At the r²SCAN level, FeAl6 (space group Cmcm) shows a volume of 15 Å³/atom. At the r2SCAN+rVV10 level, Li3Pb2Lu3Te8 (space group R-3m) shows a volume of 30 Å³/atom. According to vdW-DF-C09, ZnTe (space group P63/mmc) (at 4 GPa) has a volume of 27 Å³/atom. Experiment gives ZnTe (F-43m) at ambient pressure a volume of 28.22 Å³/atom (diffraction). At the EAM (force field) level, TiAg3 (space group P63/mmc) (-2% biaxial strain in the (0001) plane) shows a volume of 17 Å³/atom. According to r²SCAN, wurtzite zinc selenide (space group P63mc) has a volume of 23 Å³/atom. In the lab, ZnSe (P63mc) shows a volume of 22.39 Å³/atom (diffraction). According to r²SCAN, CoNiZr2 (space group Fm-3m) has a volume of 16 Å³/atom. At the r²SCAN level, BaIrSi2 (space group R-3m) shows a volume of 22 Å³/atom. At the r²SCAN level, Au3Ca2P (space group Pmm2) shows a volume of 22 Å³/atom.